YAl4BN6 in No. 156, under an applied pressure of 12 GPa; PBE; volume per atom: 10.4 Å3/atom
Ca4TeSe3 in No. 221; PET-OMAD-S (machine-learned potential); volume per atom: 26.8 Å3/atom
alpha-HIO3; HSE06+D3; volume per atom: 12.6 Å3/atom; vs lab value: volume = 12.29 Å³/atom (diffraction)
Sc4SeS3 in No. 221; PET-OMAD-S (machine-learned potential); volume per atom: 17.7 Å3/atom